Simulation summary

Mo2CrSe2S4 [R3m] by r2SCAN+rVV10 → mean vibrational wavenumber of the Cr sublattice 263 cm⁻¹, mean vibrational wavenumber of the Mo sublattice 241 cm⁻¹, mean vibrational wavenumber of the Se sublattice 167 cm⁻¹, mean vibrational wavenumber of the S sublattice 316 cm⁻¹
Mn9Te8 [P1] by r2SCAN+rVV10 → calculated bandgap energy 0.1 eV
NiYCaF7 [P2_1] by r2SCAN+U → average volume per atom 12 Å^3/atom
Cu3Y8LiP4O8 [P6_3mc] by the study of doping limits (r2SCAN, against HSE06's band edges) → Fermi-level limit for hole doping, measured upward from the top of the valence band -1.07 eV, n-type doping limit below the conduction band minimum 1.43 eV
Pt5SnP [P4/mmm], 119Sn Mössbauer spectrum by r²SCAN → tin isomer shift referenced to SnO2 or CaSnO3 1.33 mm/s, Mössbauer quadrupole splitting of tin -0.43 mm/s, Vzz at the Sn nucleus 5.19 ×10²¹ V/m², asymmetry parameter of the electric field gradient at Sn 0.00
Li0.75Ag0.25TaO3 [R3c], substitutionally disordered alloy by r²SCAN → E_f -2.7 eV atom⁻¹
Mg3Se2S [Immm] by r²SCAN → splitting of the top two valence bands 0.04 eV
CoSc2 [I4/mmm] by r²SCAN → average volume per atom 19 Å^3/atom [observed: CoSc2 (I4/mcm): volume = 19.04 Å³/atom (diffraction)]
Al3Ga2Sb5 [Imm2] by r2SCAN+rVV10 → density 4.77 g/cm^3, decomposition energy ΔEd (compound minus competing phases) 2 meV per atom, cohesive energy (E_coh) 3.35 eV atom⁻¹
C14H12O8SZn [P2/c] by r2SCAN+rVV10 → splitting of the top two valence bands 0.00 eV
Bi7O5F11 [C2] by r²SCAN (remark: signs depend on the cell's orientation) → piezoelectric stress coefficient e14 -0.22 C m⁻², piezoelectric stress coefficient e16 -0.06 C m⁻², piezoelectric stress coefficient e21 -0.08 C m⁻², piezoelectric stress coefficient e22 -0.09 C m⁻², piezoelectric stress coefficient e23 -0.11 C m⁻², piezoelectric stress coefficient e25 -0.11 C m⁻²
Cd2HgO3 [R-3m], mobile electrons by r2SCAN+SOC (remark: The undoped crystal's own electrons and holes change the coefficient by 10 μV/K or more up to 10¹⁸ per cm³ at 600 K and up to 10¹⁹ at 900 K, and the second set's often at heavier doping and lower temperature too. Those values hang on the gap, and on giving electrons and holes the same relaxation time. r2SCAN usually makes a gap too narrow. HSE06 gives these bands a gap of 1.35 eV) → 300 K Seebeck coefficient when doped to 1e+18 carriers per cubic centimeter -290 μV/K, 300 K Seebeck coefficient when doped to 1e+19 carriers per cubic centimeter -119 μV/K, 300 K Seebeck coefficient when doped to 1e+20 carriers per cubic centimeter -32 μV/K
AlInCu2Se4 [I-4] by r²SCAN → E_f -0.7 eV atom⁻¹
Ti3GaN2 [P6_3/mmc] by PBEsol+DMFT at 600 K → magnetic-ion PDOS normalized to the total DOS at the poorer DMFT gap edge (0 when the gap is absent or determined by a wide band) 0.00 %
Rh4LaCa [F-43m] by r²SCAN → elastic stiffness constant C11 190 GPa, elastic stiffness constant C12 116 GPa, elastic stiffness constant C44 58.0 GPa
Sb4Se3S3 [P21/m] by r2SCAN+rVV10 → elastic stiffness constant C11 43.5 GPa, elastic stiffness constant C12 24.4 GPa, elastic stiffness constant C13 14.3 GPa, elastic stiffness constant C22 88.7 GPa, elastic stiffness constant C23 15.4 GPa, elastic stiffness constant C33 30.5 GPa
Na4NpO4(OH)3·2H2O [P-1] by r²SCAN → total (electronic + ionic) dielectric constant 6
Al3NbTi2 [P-6m2] by MACE-MPA-0 (machine-learned potential) → lowest ω_opt(Γ) (< 0 if imaginary) 86.11 cm⁻¹
Ta2Sr3O8 [C2/c] by r²SCAN → Pugh's ratio B/G 2.42, longitudinal wave velocity 4.84 km s⁻¹, S-wave velocity VS 2.50 km s⁻¹, average acoustic velocity 2.80 km s⁻¹, θ_Debye 335 K, theoretical minimum κL 0.89 W m⁻¹ K⁻¹
M-fergusonite samarium niobate by r²SCAN → B0 140 GPa
Bi2MgMnO6 [R3], at 300 K by r2SCAN+U → lattice contribution to the thermal conductivity along a within one grain of size 100 nm 2.5 W m⁻¹ K⁻¹, grain-interior phonon thermal conductivity parallel to b at 100 nm grain size 2.5 W m⁻¹ K⁻¹, lattice thermal conductivity along the c axis within a single 100 nm grain 2.2 W m⁻¹ K⁻¹
Ni3Mo8N12 [C2/m] by r²SCAN → B0 280 GPa
NdTlTe2 [R-3m], start: r²SCAN by G0W0@r2SCAN (remark: 4f levels left out) → minimum direct gap from r²SCAN-based G₀W₀ 2.39 eV, difference between the direct and fundamental band gaps (G0W0 from r2SCAN) 0.91 eV
SrBaGeS4 [P2_1/m], germanium monovacancy (VGe), in the growth that favours it most by r2SCAN+rVV10 with HSE06 band edges (remark: By its imaginary polar vibration the perfect crystal would distort at 0 K, and these numbers are for the undistorted form) → E_form at the VBM (q = +2) -0.91 eV, E_form at the VBM (q = +1) 0.56 eV, E_form at the VBM (q = 0) 1.66 eV, E_form at the VBM (q = -1) 3.91 eV, E_form at the VBM (q = -2) 4.89 eV, E_form at the VBM (q = -3) 7.49 eV